Calculated properties

compound & symmetry & case & theory & remark & result & measured \\
\hline
WSi & P213 & - & r2SCAN meta-GGA & - & lowest Γ-point phonon frequency excluding acoustic modes (imaginary reported as negative) 95.25 cm^-1 & - \\
Au5InGa & P4/mmm & - & r2SCAN meta-GGA & - & main component Vzz of the EFG tensor at Ga 3.51 ×10²¹ V/m²; EFG asymmetry parameter η at the Ga site 0.00; modulus of the gallium nuclear quadrupole coupling e²Qq/h 14.5 MHz; position of the highest-frequency peak in the gallium NQR spectrum 7.26 MHz & - \\
BiCdO2Cl & P21/m & - & r2SCAN+rVV10 & - & main component Vzz of the EFG tensor at Cl 6.38 ×10²¹ V/m²; EFG asymmetry parameter η at the Cl site 0.04; modulus of the chlorine nuclear quadrupole coupling e²Qq/h 12.6 MHz; position of the highest-frequency peak in the chlorine NQR spectrum 6.31 MHz & - \\
ZrSe2 on HfNBr & - & - & r2SCAN+rVV10 with HSE06 band edges & this method failed a lab check: barrier for holes & valence-band offset (bottom layer minus the top layer) -0.999 eV & - \\
C22H28Br2N4O2PdS2 & P-1 & - & r2SCAN+rVV10 & - & formation energy -0.2 eV atom⁻¹ & - \\
Zr2Co & I4/mcm & - & B3LYP & - & unit-cell parameter a 6.367 Å; unit-cell parameter c 5.806 Å & a = 6.36, c = 5.514 Å (303 K, powder XRD) \\
OsRuN4 & P2/m & superlattice with 1/1 periodicity & PET-OMat-S (machine-learned potential) & - & formation energy 0.4 eV atom⁻¹ & - \\
TbBi2O4Br & P4/mmm & temperature: 600 K & r2SCAN meta-GGA & - & κL along a in a single 100 nm grain 3.7 W/m·K; intragrain lattice thermal conductivity along b for a grain size of 100 nm 3.7 W/m·K; lattice contribution to the thermal conductivity along c within one grain of size 100 nm 0.60 W/m·K & - \\
Ni2TiO4 & Fd-3m & temperature: 300 K & r2SCAN+U & - & median phonon mean free path for heat conduction 140 nm; thermal-conductivity-weighted median phonon group velocity 3.8 km/s; median lifetime of heat-carrying phonons 26 ps & - \\
MgB4 & Pnma & free carriers (electrons) & HSE06 + spin-orbit coupling & - & Seebeck coefficient at 600 K and a carrier concentration of 1e+18 cm⁻³ -633 μV/K; Seebeck coefficient at 600 K and a carrier concentration of 1e+19 cm⁻³ -452 μV/K; Seebeck coefficient at 600 K and a carrier concentration of 1e+20 cm⁻³ -257 μV/K; Seebeck coefficient at 600 K and a carrier concentration of 1e+21 cm⁻³ -86 μV/K & - \\
RuPdSi & F-43m & - & PET-OMAD-S (machine-learned potential) & - & formation energy -0.4 eV atom⁻¹ & - \\
SrMg2Cu2Ge2 & R-3m & - & r2SCAN meta-GGA & - & hyperbolic bandwidth 0.11 eV; mean interband ε″ (800–2500 nm) 5.0 & - \\
Rb4FeSe4 & P42/nmc & - & r2SCAN+rVV10 & - & N_3d(EF) of Fe in states/(eV·Fe atom) 0.30; N_4p(EF) of Se in states/(eV·Se atom) 0.48 & - \\
Co3O4 & Fd-3m & temperature: 300 K & r2SCAN+U & - & median phonon mean free path for heat conduction 210 nm; thermal-conductivity-weighted median phonon group velocity 4.0 km/s; median lifetime of heat-carrying phonons 47 ps & - \\
beta-Ga2O3 & - & Sn–C complex (SnGa–CO) & HSE06 hybrid DFT & shallow levels aren't counted & q_min (most negative stable charge) -1 e & - \\
ZnBeSi2N4 & I-4 & free carriers (electrons) & r2SCAN + spin-orbit coupling & - & peak τ-scaled power factor σS²/τ at 300 K under the constraint abs(S) ≥ 100 μV K⁻¹ 3.0 ×10¹⁰ W/(m K² s); peak τ-scaled power factor σS²/τ at 600 K under the constraint abs(S) ≥ 100 μV K⁻¹ 8.3 ×10¹⁰ W/(m K² s); peak τ-scaled power factor σS²/τ at 900 K under the constraint abs(S) ≥ 100 μV K⁻¹ 24 ×10¹⁰ W/(m K² s) & - \\
BaCa5Te6 & C2/m & - & r2SCAN+rVV10 with HSE06 band edges & - & p-type doping limit above the VBM -0.43 eV; n-type doping limit below the CBM -1.06 eV & - \\
crystalline Zr3AlC4 on amorphous ZrO2 with 7 O/nm² between them & - & - & r2SCAN meta-GGA & a learned potential made the glass; this method failed its lab check & effective gate work function φm,eff 4.021 eV & - \\
Fe3Ni4 & I4/mmm & - & r2SCAN meta-GGA & - & calculated energy band gap 0.0 eV & - \\
Li2AuNpO6 & C2/m & - & r2SCAN meta-GGA & - & me* 4.30 m₀ & - \\
SrAl2Sb2O7 & R32 & Sb-on-Al antisite defect (SbAl) & r2SCAN with HSE06 band edges & further charges may be stable & ZPL energy for electron capture by the +1 charge state 2.93 eV; Franck-Condon shift dFC for capture of an electron by a center of charge +1 1.13 eV; ⟨ħω⟩ (e⁻ capture, initial q = +1) 62 meV; lower-bound Huang-Rhys factor for capture of an electron by the defect with charge +1 18.2; classical CC-diagram barrier to nonradiative electron trapping by a defect of charge +1 0.73 eV; free-to-bound emission peak (radiative electron capture, initial q = +1) 1.81 eV & - \\
C5H4BrClCuN & P21/c & - & r2SCAN+rVV10 & - & modulus of the copper nuclear quadrupole coupling e²Qq/h 28.9 MHz; position of the highest-frequency peak in the copper NQR spectrum 15.1 MHz; main component Vzz of the EFG tensor at Br -16.3 ×10²¹ V/m²; EFG asymmetry parameter η at the Br site 0.97; modulus of the bromine nuclear quadrupole coupling e²Qq/h 122 MHz; position of the highest-frequency peak in the bromine NQR spectrum 70.0 MHz & - \\
In2AlN3 & Pm & - & r2SCAN meta-GGA & - & calculated energy band gap 0.8 eV & - \\
TaCo4Al3 & I4/mmm & - & r2SCAN meta-GGA & - & electronic density of states at the Fermi level N(EF) 0.25 per eV per atom & - \\